First-principles data

## moly disulfide (R-3m)
r2SCAN+D3(BJ) results
cell volume per atom: 17.7 Å³/atom
observed: MoS2 (R3m): volume = 17.61 Å³/atom (diffraction)